Values from experiment

C10H10O3 (P-1, Z = 2, 298 K, diffraction) | lab-measured | unit cell volume 443.8 Å³, or 9.65 Å³ per atom